Sc4NiAl3 in P4/mmm, no. 123 / r2SCAN / electric field gradient Vzz at Ni: -0.55 ×10²¹ V/m² / asymmetry parameter of the electric field gradient at Ni: 0.00 / magnitude of CQ(Ni): 2.15 MHz / Ni NQR frequency ν_NQR (highest line): 1.07 MHz
Sr3Rh2Sn7 in Cmmm, no. 65 / r2SCAN / electric field gradient Vzz at Rh: -2.21 ×10²¹ V/m² / asymmetry parameter of the electric field gradient at Rh: 0.64
SrHgF6 in R-3m, no. 166 / r2SCAN / electric field gradient Vzz at Sr: 0.79 ×10²¹ V/m² / asymmetry parameter of the electric field gradient at Sr: 0.00 / magnitude of CQ(Sr): 5.81 MHz / Sr NQR frequency ν_NQR (highest line): 0.969 MHz / electric field gradient Vzz at F: 20.2 ×10²¹ V/m² / asymmetry parameter of the electric field gradient at F: 0.25
SrCaCuSb2 in Cmc21, no. 36 / r²SCAN+rVV10 / electric field gradient Vzz at Sr: 4.25 ×10²¹ V/m² / asymmetry parameter of the electric field gradient at Sr: 0.36 / magnitude of CQ(Sr): 31.3 MHz / Sr NQR frequency ν_NQR (highest line): 5.17 MHz / electric field gradient Vzz at Ca: -0.85 ×10²¹ V/m² / asymmetry parameter of the electric field gradient at Ca: 0.77
W2FePt in P4/mmm, no. 123 / r2SCAN / electric field gradient Vzz at W: -3.96 ×10²¹ V/m² / electric field gradient Vzz at Fe: -9.39 ×10²¹ V/m² / asymmetry parameter of the electric field gradient at Fe: 0.00
LiNbO3 in C2/m / r2SCAN / electric field gradient Vzz at Li: -0.095 ×10²¹ V/m² / asymmetry parameter of the electric field gradient at Li: 0.97 / magnitude of CQ(Li): 0.092 MHz / Li NQR frequency ν_NQR (highest line): 0.053 MHz / electric field gradient Vzz at Nb: -3.95 ×10²¹ V/m² / asymmetry parameter of the electric field gradient at Nb: 0.07 [lab value: LiNbO3 (R3c): quadrupole coupling = 0.0552 MHz (for Li, for ⁷Li)]
RaSr2Bi2 in P-3m1, no. 164 / r²SCAN+rVV10 / electric field gradient Vzz at Bi: 5.58 ×10²¹ V/m² / asymmetry parameter of the electric field gradient at Bi: 0.00 / magnitude of CQ(Bi): 56.9 MHz / Bi NQR frequency ν_NQR (highest line): 9.48 MHz
BaFe12O19 (BaM) in P63/mmc, no. 194 / r²SCAN+U / electric field gradient Vzz at Ba: -2.86 ×10²¹ V/m² / asymmetry parameter of the electric field gradient at Ba: 0.00 / magnitude of CQ(Ba): 16.3 MHz / Ba NQR frequency ν_NQR (highest line): 8.15 MHz
Ca(SCN)2·4H2O in P3221 / r²SCAN+rVV10 / electric field gradient Vzz at Ca: 2.01 ×10²¹ V/m² / asymmetry parameter of the electric field gradient at Ca: 0.11 / magnitude of CQ(Ca): 1.99 MHz / Ca NQR frequency ν_NQR (highest line): 0.425 MHz / electric field gradient Vzz at C: -3.19 ×10²¹ V/m² / asymmetry parameter of the electric field gradient at C: 0.06
BaMg2Zn2Sn2 in R-3m, no. 166 / r2SCAN / electric field gradient Vzz at Sn: -6.32 ×10²¹ V/m² / asymmetry parameter of the electric field gradient at Sn: 0.00
Mg3In12Sn in P4/mmm, no. 123 / r2SCAN / electric field gradient Vzz at Sn: 4.22 ×10²¹ V/m² / asymmetry parameter of the electric field gradient at Sn: 0.00
CrNb3Se6 in P1, no. 1 / r2SCAN / electric field gradient Vzz at Cr: 1.65 ×10²¹ V/m² / asymmetry parameter of the electric field gradient at Cr: 0.89 / magnitude of CQ(Cr): 5.98 MHz / Cr NQR frequency ν_NQR (highest line): 3.36 MHz
wurtzite cadmium monoxide / r2SCAN / electric field gradient Vzz at Cd: 3.07 ×10²¹ V/m² / asymmetry parameter of the electric field gradient at Cd: 0.00 / electric field gradient Vzz at O: -1.07 ×10²¹ V/m² / asymmetry parameter of the electric field gradient at O: 0.00 / magnitude of CQ(O): 0.662 MHz / O NQR frequency ν_NQR (highest line): 0.199 MHz
Gd(NO3)(OH)2 in P21 / r²SCAN+rVV10 / electric field gradient Vzz at Gd: 8.76 ×10²¹ V/m² / asymmetry parameter of the electric field gradient at Gd: 0.98 / magnitude of CQ(Gd): 269 MHz / Gd NQR frequency ν_NQR (highest line): 155 MHz / electric field gradient Vzz at N: -0.82 ×10²¹ V/m² / asymmetry parameter of the electric field gradient at N: 0.89
Y4GeSbTe2 in P2/m, no. 10 / r²SCAN+rVV10 / electric field gradient Vzz at Ge: 0.93 ×10²¹ V/m² / asymmetry parameter of the electric field gradient at Ge: 0.04 / magnitude of CQ(Ge): 4.39 MHz / Ge NQR frequency ν_NQR (highest line): 0.731 MHz / electric field gradient Vzz at Sb: 1.53 ×10²¹ V/m² / asymmetry parameter of the electric field gradient at Sb: 0.27
C12H12AgN3O3S in P-1, no. 2 / r²SCAN+rVV10 / electric field gradient Vzz at Ag: 8.25 ×10²¹ V/m² / asymmetry parameter of the electric field gradient at Ag: 0.67 / electric field gradient Vzz at S: -23.0 ×10²¹ V/m² / asymmetry parameter of the electric field gradient at S: 0.62 / magnitude of CQ(S): 38.6 MHz / S NQR frequency ν_NQR (highest line): 20.5 MHz
Zr2N2S in P-3m1 / r2SCAN / electric field gradient Vzz at Zr: 4.44 ×10²¹ V/m² / asymmetry parameter of the electric field gradient at Zr: 0.00 / magnitude of CQ(Zr): 18.9 MHz / Zr NQR frequency ν_NQR (highest line): 5.67 MHz / electric field gradient Vzz at N: -0.63 ×10²¹ V/m² / asymmetry parameter of the electric field gradient at N: 0.00
ordered Mg7In0.5Al0.5 in P4/mmm, no. 123 / r2SCAN / electric field gradient Vzz at In: 2.66 ×10²¹ V/m² / asymmetry parameter of the electric field gradient at In: 0.00 / magnitude of CQ(In): 49.7 MHz / In NQR frequency ν_NQR (highest line): 8.29 MHz / electric field gradient Vzz at Al: 0.43 ×10²¹ V/m² / asymmetry parameter of the electric field gradient at Al: 0.00
BaSc2Si3O10 in P21/m / r2SCAN / electric field gradient Vzz at Ba: 12.8 ×10²¹ V/m² / asymmetry parameter of the electric field gradient at Ba: 0.06 / magnitude of CQ(Ba): 73.2 MHz / Ba NQR frequency ν_NQR (highest line): 36.6 MHz / electric field gradient Vzz at Sc: 2.69 ×10²¹ V/m² / asymmetry parameter of the electric field gradient at Sc: 0.89
NaCuHfSe2S in Cmcm, no. 63 / r2SCAN / electric field gradient Vzz at Na: 0.127 ×10²¹ V/m² / asymmetry parameter of the electric field gradient at Na: 0.47 / magnitude of CQ(Na): 0.320 MHz / Na NQR frequency ν_NQR (highest line): 0.166 MHz / electric field gradient Vzz at Cu: 1.67 ×10²¹ V/m² / asymmetry parameter of the electric field gradient at Cu: 0.31
Y3Mg3IrCuZn in P-6, no. 174 / r2SCAN / electric field gradient Vzz at Y: 4.48 ×10²¹ V/m² / asymmetry parameter of the electric field gradient at Y: 0.39 / electric field gradient Vzz at Mg: -0.39 ×10²¹ V/m² / asymmetry parameter of the electric field gradient at Mg: 0.57 / magnitude of CQ(Mg): 1.87 MHz / Mg NQR frequency ν_NQR (highest line): 0.532 MHz
Ni5Zn2Ga in I4/mmm, no. 139 / r2SCAN / electric field gradient Vzz at Zn: -1.02 ×10²¹ V/m² / asymmetry parameter of the electric field gradient at Zn: 0.00 / magnitude of CQ(Zn): 3.00 MHz / Zn NQR frequency ν_NQR (highest line): 0.899 MHz / electric field gradient Vzz at Ga: -0.04 ×10²¹ V/m²
Ag2Pt3O8 in C2/m, no. 12 / r2SCAN / electric field gradient Vzz at Ag: -3.05 ×10²¹ V/m² / asymmetry parameter of the electric field gradient at Ag: 0.63
TaMnGe in P-62m, no. 189 / r2SCAN / electric field gradient Vzz at Ta: -8.79 ×10²¹ V/m² / asymmetry parameter of the electric field gradient at Ta: 0.79 / magnitude of CQ(Ta): 674 MHz / Ta NQR frequency ν_NQR (highest line): 135 MHz / electric field gradient Vzz at Mn: 0.39 ×10²¹ V/m² / asymmetry parameter of the electric field gradient at Mn: 0.41